At the DFT-r2SCAN level, La2C2Se (C2/c) shows an E_hull of 0.0 meV atom⁻¹, a cohesion energy of 6.27 eV atom⁻¹, a density of states at the Fermi level of 0.27 per eV per atom, a bare Sommerfeld coefficient of 3.20 mJ/(mol K²) and a mass per unit volume of 5.77 g/cm3.
At the DFT-r2SCAN level, Zr2CN (P4/mmm) shows an E_hull of 9 meV atom⁻¹, a cohesion energy of 7.47 eV atom⁻¹, a density of states at the Fermi level of 0.24 per eV per atom, a bare Sommerfeld coefficient of 2.24 mJ/(mol K²) and a mass per unit volume of 6.89 g/cm3.
According to DFT-r2SCAN, Ta3VMn4 (P4/mmm) has an E_hull of 53 meV atom⁻¹, a cohesion energy of 5.28 eV atom⁻¹, a density of states at the Fermi level of 0.39 per eV per atom, a bare Sommerfeld coefficient of 7.36 mJ/(mol K²), a mass per unit volume of 11.98 g/cm3 and an E_form (SOC) of -0.111 eV atom⁻¹.
According to DFT-r2SCAN, Sr2Mg3In4Al (P-4m2) has an E_hull of 46 meV atom⁻¹, a cohesion energy of 2.53 eV atom⁻¹, a density of states at the Fermi level of 0.35 per eV per atom, a bare Sommerfeld coefficient of 8.2 mJ/(mol K²) and a mass per unit volume of 4.51 g/cm3.
At the DFT-r2SCAN level, Ba2Zn2Al (C2/m) shows an E_hull of 44 meV atom⁻¹, a cohesion energy of 2.32 eV atom⁻¹, a density of states at the Fermi level of 0.82 per eV per atom, a bare Sommerfeld coefficient of 9.65 mJ/(mol K²) and a mass per unit volume of 4.62 g/cm3.
According to DFT-r2SCAN, Y7PtS5 (Cmcm) has an E_hull of 2 meV atom⁻¹, a cohesion energy of 5.78 eV atom⁻¹, a density of states at the Fermi level of 0.44 per eV per atom, a bare Sommerfeld coefficient of 13.5 mJ/(mol K²), a mass per unit volume of 5.54 g/cm3 and an E_form (SOC) of -1.981 eV atom⁻¹.
According to DFT-r2SCAN, La3Ni4Cu2 (C2/m) has an E_hull of 23 meV atom⁻¹, a cohesion energy of 4.47 eV atom⁻¹, a density of states at the Fermi level of 0.64 per eV per atom, a bare Sommerfeld coefficient of 13.68 mJ/(mol K²) and a mass per unit volume of 7.34 g/cm3.
According to DFT-r2SCAN, Pt8Al21 (I41/a) has an E_hull of 0.0 meV atom⁻¹, a cohesion energy of 4.98 eV atom⁻¹, a density of states at the Fermi level of 0.21 per eV per atom, a bare Sommerfeld coefficient of 14.2 mJ/(mol K²), a mass per unit volume of 7.87 g/cm3 and an E_form (SOC) of -0.805 eV atom⁻¹. Measurements on Pt8Al21 (I41/a) find a formation enthalpy of -2088 kJ/mol (quoted from the de Boer and Pretorius compilations).
According to DFT-r2SCAN, HfTi2Pd4As4 (Pm) has an E_hull of 19 meV atom⁻¹, a cohesion energy of 4.75 eV atom⁻¹, a density of states at the Fermi level of 0.14 per eV per atom, a bare Sommerfeld coefficient of 3.7 mJ/(mol K²), a mass per unit volume of 8.84 g/cm3 and an E_form (SOC) of -0.780 eV atom⁻¹.
According to DFT-r2SCAN, NbCu2 (P6/mmm) has an E_hull of 0.0 meV atom⁻¹, a cohesion energy of 4.76 eV atom⁻¹, a density of states at the Fermi level of 0.25 per eV per atom, a bare Sommerfeld coefficient of 1.80 mJ/(mol K²) and a mass per unit volume of 9.02 g/cm3.
According to r2SCAN+U, BiCrO4 (Fddd) has an E_hull of 69 meV atom⁻¹, a density of states at the Fermi level of 0.10 per eV per atom, a bare Sommerfeld coefficient of 1.44 mJ/(mol K²), a mass per unit volume of 6.37 g/cm3 and an E_form (SOC) of -1.537 eV atom⁻¹.
At the r2SCAN+rVV10 level, Ba3InBi (C2/m) shows an E_hull of 123 meV atom⁻¹, a cohesion energy of 3.11 eV atom⁻¹, a density of states at the Fermi level of 0.84 per eV per atom, a bare Sommerfeld coefficient of 9.85 mJ/(mol K²), a mass per unit volume of 5.82 g/cm3 and an E_form (SOC) of -0.739 eV atom⁻¹.
At the r2SCAN+rVV10 level, NbRhTe2 (P21/c) shows an E_hull of 35 meV atom⁻¹, a cohesion energy of 4.91 eV atom⁻¹, a density of states at the Fermi level of 0.32 per eV per atom, a bare Sommerfeld coefficient of 3.04 mJ/(mol K²), a mass per unit volume of 7.78 g/cm3 and an E_form (SOC) of -0.504 eV atom⁻¹.
At the DFT-r2SCAN level, Y3Ag2Zn (P4/mmm) shows an E_hull of 0.0 meV atom⁻¹, a cohesion energy of 3.61 eV atom⁻¹, a density of states at the Fermi level of 0.63 per eV per atom, a bare Sommerfeld coefficient of 8.88 mJ/(mol K²) and a mass per unit volume of 6.48 g/cm3.
At the DFT-r2SCAN level, HfAu5 (C2/m) shows an E_hull of 64 meV atom⁻¹, a cohesion energy of 4.21 eV atom⁻¹, a density of states at the Fermi level of 0.41 per eV per atom, a bare Sommerfeld coefficient of 5.82 mJ/(mol K²), a mass per unit volume of 17.84 g/cm3 and an E_form (SOC) of -0.311 eV atom⁻¹.
At the DFT-r2SCAN level, La2Rh3ZnSb4 (P-4m2) shows an E_hull of 69 meV atom⁻¹, a cohesion energy of 4.44 eV atom⁻¹, a density of states at the Fermi level of 0.44 per eV per atom, a bare Sommerfeld coefficient of 10.4 mJ/(mol K²), a mass per unit volume of 8.54 g/cm3 and an E_form (SOC) of -0.854 eV atom⁻¹.
According to DFT-r2SCAN, Sc5Co2Al4 (Pbam) has an E_hull of 10 meV atom⁻¹, a cohesion energy of 4.46 eV atom⁻¹, a density of states at the Fermi level of 0.46 per eV per atom, a bare Sommerfeld coefficient of 11.9 mJ/(mol K²) and a mass per unit volume of 3.83 g/cm3.
According to DFT-r2SCAN, beta-yttrium trialuminide (YAl3) (R-3m) has an E_hull of 8 meV atom⁻¹, a cohesion energy of 4.18 eV atom⁻¹, a density of states at the Fermi level of 0.31 per eV per atom, a bare Sommerfeld coefficient of 2.96 mJ/(mol K²) and a mass per unit volume of 3.63 g/cm3. Experimentally, YAl3 (hexagonal, high-temperature) has a density of 3.6 g/cm³.
According to DFT-r2SCAN, TiCoPtZn (F-43m) has an E_hull of 0.0 meV atom⁻¹, a cohesion energy of 4.78 eV atom⁻¹, a density of states at the Fermi level of 0.32 per eV per atom, a bare Sommerfeld coefficient of 3.00 mJ/(mol K²), a mass per unit volume of 11.1 g/cm3 and an E_form (SOC) of -0.633 eV atom⁻¹.
According to DFT-r2SCAN, La2Rh3ZnAs4 (P-4m2) has an E_hull of 73 meV atom⁻¹, a cohesion energy of 4.70 eV atom⁻¹, a density of states at the Fermi level of 0.38 per eV per atom, a bare Sommerfeld coefficient of 8.9 mJ/(mol K²) and a mass per unit volume of 8.34 g/cm3.
At the DFT-r2SCAN level, La4Sn (Imma) shows an E_hull of 69 meV atom⁻¹, a cohesion energy of 4.17 eV atom⁻¹, a density of states at the Fermi level of 1.17 per eV per atom, a bare Sommerfeld coefficient of 13.80 mJ/(mol K²), a mass per unit volume of 6.92 g/cm3 and an E_form (SOC) of -0.374 eV atom⁻¹.
At the r2SCAN+rVV10 level, Ag2BeSnTe4 (I-42m) shows an E_hull of 59 meV atom⁻¹, a cohesion energy of 3.14 eV atom⁻¹, a density of states at the Fermi level of 0.06 per eV per atom, a bare Sommerfeld coefficient of 1.04 mJ/(mol K²), a mass per unit volume of 5.95 g/cm3 and an E_form (SOC) of -0.171 eV atom⁻¹.
According to DFT-r2SCAN, ScTaPt4 (C2/m) has an E_hull of 104 meV atom⁻¹, a cohesion energy of 6.70 eV atom⁻¹, a density of states at the Fermi level of 0.54 per eV per atom, a bare Sommerfeld coefficient of 7.68 mJ/(mol K²), a mass per unit volume of 17.23 g/cm3 and an E_form (SOC) of -0.889 eV atom⁻¹.
At the DFT-r2SCAN level, Sc3Sn2 (P4/mbm) shows an E_hull of 111 meV atom⁻¹, a cohesion energy of 4.36 eV atom⁻¹, a density of states at the Fermi level of 0.96 per eV per atom, a bare Sommerfeld coefficient of 11.35 mJ/(mol K²), a mass per unit volume of 5.19 g/cm3 and an E_form (SOC) of -0.636 eV atom⁻¹.
According to DFT-r2SCAN, Y2NiSb (Amm2) has an E_hull of 89 meV atom⁻¹, a cohesion energy of 4.66 eV atom⁻¹, a density of states at the Fermi level of 0.54 per eV per atom, a bare Sommerfeld coefficient of 5.12 mJ/(mol K²), a mass per unit volume of 6.22 g/cm3 and an E_form (SOC) of -0.798 eV atom⁻¹.
According to DFT-r2SCAN, ScAl2 (Cmmm) has an E_hull of 69 meV atom⁻¹, a cohesion energy of 4.20 eV atom⁻¹, a density of states at the Fermi level of 0.46 per eV per atom, a bare Sommerfeld coefficient of 3.24 mJ/(mol K²) and a mass per unit volume of 3.04 g/cm3. Measurements on ScAl2 (Fd-3m) find a density of 3.017 g/cm³ (X-ray density).
At the DFT-r2SCAN level, Fe2AlSi (P4/mmm) shows an E_hull of 28 meV atom⁻¹, a cohesion energy of 4.65 eV atom⁻¹, a density of states at the Fermi level of 0.65 per eV per atom, a bare Sommerfeld coefficient of 6.16 mJ/(mol K²) and a mass per unit volume of 6.43 g/cm3.
According to DFT-r2SCAN, Yb3Os2O10 (C2/m) has an E_hull of 47 meV atom⁻¹, a cohesion energy of 5.64 eV atom⁻¹, a density of states at the Fermi level of 0.77 per eV per atom, a bare Sommerfeld coefficient of 27.3 mJ/(mol K²) and a mass per unit volume of 10.08 g/cm3.
According to DFT-r2SCAN, NiV2S4 (Fd-3m) has an E_hull of 35 meV atom⁻¹, a cohesion energy of 4.68 eV atom⁻¹, a density of states at the Fermi level of 0.80 per eV per atom, a bare Sommerfeld coefficient of 13.23 mJ/(mol K²) and a mass per unit volume of 4.11 g/cm3.
At the DFT-r2SCAN level, Sr4ZnSi3 (Pmm2) shows an E_hull of 51 meV atom⁻¹, a cohesion energy of 3.29 eV atom⁻¹, a density of states at the Fermi level of 0.34 per eV per atom, a bare Sommerfeld coefficient of 6.48 mJ/(mol K²) and a mass per unit volume of 3.60 g/cm3.
According to DFT-r2SCAN, Sr2AgAu3As4 (P-4m2) has an E_hull of 92 meV atom⁻¹, a cohesion energy of 3.38 eV atom⁻¹, a density of states at the Fermi level of 0.36 per eV per atom, a bare Sommerfeld coefficient of 8.5 mJ/(mol K²), a mass per unit volume of 8.78 g/cm3 and an E_form (SOC) of -0.569 eV atom⁻¹.
According to r2SCAN+rVV10, SrCaRhGa (R3m) has an E_hull of 60 meV atom⁻¹, a cohesion energy of 3.75 eV atom⁻¹, a density of states at the Fermi level of 0.68 per eV per atom, a bare Sommerfeld coefficient of 6.36 mJ/(mol K²) and a mass per unit volume of 4.14 g/cm3.